{"formula": "tetragonal Ga4GeSb2Se", "sg": "I-42m", "xc": "HSE06+SOC", "thermopower S (undoped, a direction, 300 K) [μV/K]": -550, "thermopower S (undoped, a direction, 600 K) [μV/K]": -306, "thermopower S (undoped, a direction, 900 K) [μV/K]": -214, "intrinsic Seebeck coefficient along the c axis at 300 K [μV/K]": -640, "intrinsic Seebeck coefficient along the c axis at 600 K [μV/K]": -315, "intrinsic Seebeck coefficient along the c axis at 900 K [μV/K]": -211}
{"formula": "rhombohedral Ag3S8TeY3", "sg": "R-3m", "xc": "r2SCAN meta-GGA", "energy above the convex hull [meV atom⁻¹]": 51, "cohesive energy [eV atom⁻¹]": 4.33, "ρ [g/cm3]": 4.73, "SOC-corrected formation energy [eV atom⁻¹]": -1.201}
{"formula": "(10-14) rhombohedral InNaS2 surface", "sg": "R-3m", "case": "against: water", "xc": "r²SCAN+rVV10", "surface ionisation potential from a semi-local functional [eV]": 5.73, "depth of the conduction band minimum below the vacuum level in semilocal DFT [eV]": 3.37}
{"formula": "monoclinic Br8Ca3Cs2", "sg": "C2/m", "xc": "r²SCAN+rVV10", "energy above the convex hull [meV atom⁻¹]": 43, "cohesive energy [eV atom⁻¹]": 3.77, "ρ [g/cm3]": 3.27}
{"formula": "monoclinic C14H18Br2N2O2", "sg": "P21/c", "xc": "r²SCAN+rVV10", "electric field gradient (EFG) V_zz at oxygen nuclei [×10²¹ V/m²]": -15.6, "quadrupole asymmetry parameter for oxygen": 0.21, "magnitude of the O quadrupole coupling constant [MHz]": 9.65, "position of the highest-frequency peak in the oxygen NQR spectrum [MHz]": 2.87, "electric field gradient (EFG) V_zz at nitrogen nuclei [×10²¹ V/m²]": -6.94, "quadrupole asymmetry parameter for nitrogen": 0.36}
{"formula": "LiO2", "sg": "Pa-3", "case": "(001) surface, 4.8 Å film", "xc": "r2SCAN meta-GGA", "work function [eV]": 5.59}
{"formula": "Ca4Ir3", "sg": "C2/c", "xc": "r2SCAN meta-GGA", "plasma energy ħω_p [eV]": 2.17, "r.m.s. Fermi speed [×10⁵ m/s]": 3.01, "ρ·λ [×10⁻¹⁶ Ω m²]": 34.3, "ω_p,min [eV]": 1.80, "Drude plasma energy (maximum over directions) [eV]": 2.60, "resistivity–mean free path product along the best axis [×10⁻¹⁶ Ω m²]": 24.0}
{"formula": "ML WSi2N4 contacted by Sc (10-10)", "xc": "r²SCAN+rVV10 with HSE06 band edges", "remark": "this method failed a lab check: a barrier's change between two contacts, against spectra", "n-type SBH [eV]": 0.059, "p-type SBH [eV]": 2.635}
{"formula": "trigonal F6Mg2Mn", "sg": "P-31m", "case": "at T = 600 K", "xc": "r²SCAN+U", "third- to second-order force ratio F_3/F_2 in percent at classical thermal displacements": 27, "four-phonon percentage of the total scattering rate of heat-carrying phonons": 13, "coherence contribution to lattice thermal conductivity in percent": 16}
{"formula": "monoclinic AcBrO4W", "sg": "C2/m", "xc": "r2SCAN meta-GGA", "magnitude of the Br quadrupole coupling constant [MHz]": 45.3, "position of the highest-frequency peak in the bromine NQR spectrum [MHz]": 22.6}
{"formula": "VCo4Zn3", "sg": "I4/mmm", "xc": "r²SCAN+SOC", "Co orbital magnetic moment (spin quantization axis along [1 −1 0]) [μ_B]": 0.061, "cobalt orbital moment m_orb for S ∥ c [μ_B]": 0.050}
{"formula": "monoclinic AgO8Ru2Sr", "sg": "C2/m", "xc": "r2SCAN meta-GGA", "volume magnetization μ_0M [T]": 0.18, "spin polarization of the density of states at the Fermi level [%]": 100}
{"formula": "Tl3SbS3", "sg": "R3m", "xc": "r²SCAN+rVV10", "formation energy from the elements [eV atom⁻¹]": -0.43}
{"formula": "orthorhombic P3Tc", "sg": "Pnma", "xc": "r2SCAN meta-GGA", "computed bandgap [eV]": 0.50}
{"formula": "cubic AlIn3P4", "sg": "P-43m", "xc": "phonons at Γ and the response to a field (r²SCAN+rVV10)", "DC dielectric constant specified in the AMSET settings": 11.6, "effective polar optical phonon energy [meV]": 43}
{"formula": "triclinic O12Sc4Zr3", "sg": "P1", "xc": "r2SCAN meta-GGA", "largest squared electromechanical coupling factor for thickness-shear vibration [%]": 0.0, "maximum clamped-film piezoelectric constant e_31,f [C/m2]": 0.16, "largest energy harvesting figure of merit e_31,f²/ε [GPa]": 0.12}
{"formula": "(001) orthorhombic BaC8 surface", "sg": "Fddd", "case": "terminated by 8 C, with Ba beneath and, on the other side, Ba-terminated, with 8 C beneath", "xc": "r2SCAN meta-GGA", "surface energy averaged over both terminations [J m-2]": 0.37, "directionally averaged mean tensile surface stress f [N/m]": 1.3}
{"formula": "ZnAl2Se4", "sg": "P-42m", "xc": "HSE06 hybrid DFT", "computed bandgap [eV]": 3.07, "measured": "ZnAl2Se4 (I-4): band gap 3.52 eV (at 13 K, by optical spectroscopy, on a single crystal)"}
{"formula": "orthorhombic CrFe2V3", "sg": "Cmmm", "xc": "r2SCAN meta-GGA", "volume magnetization μ_0M [T]": 0.18, "spin polarization of the density of states at the Fermi level [%]": 23}
{"formula": "TiGe2O6", "sg": "Pnnm", "xc": "r2SCAN meta-GGA", "volume per atom [Å3/atom]": 9.7}
{"formula": "vysotskite (PdS)", "sg": "P42/m", "case": "Cl on S's site", "xc": "DD-RSH-CAM", "remark": "further charges may be stable", "(0/+) CTL above the VBM [eV]": 0.75, "(0/+) CTL below the CBM [eV]": 0.02}
{"formula": "NiPdGe", "sg": "P4/nmm", "xc": "HSE06 hybrid DFT", "computed bandgap [eV]": 0.00}
{"formula": "Pnma LaScO3 (001) on top of Fm-3m SrF2 (110)", "xc": "r²SCAN+rVV10", "work of separation [J m-2]": 0.98, "minimum distance across the interface d_min [Å]": 2.40, "interface dipole Δ [eV]": 1.01}
{"formula": "hcp Ni", "xc": "r2SCAN meta-GGA", "modulus of elasticity in shear [GPa]": 91.4, "elastic modulus (E) [GPa]": 240, "Poisson's ratio": 0.31, "ρ [g/cm3]": 9.24, "bulk modulus B [GPa]": 214, "universal anisotropy index A^U": 0.80, "measured": "Ni (Fm-3m): shear modulus 79 GPa (soft-annealed), Young's modulus 199.5 GPa (293 K, unmagnetised, soft), Poisson's ratio 0.31 (polycrystal, 295 K); Ni (fcc, Fm-3m): bulk modulus 190 GPa; Ni (α): density 8.9 g/cm³ (293 K)"}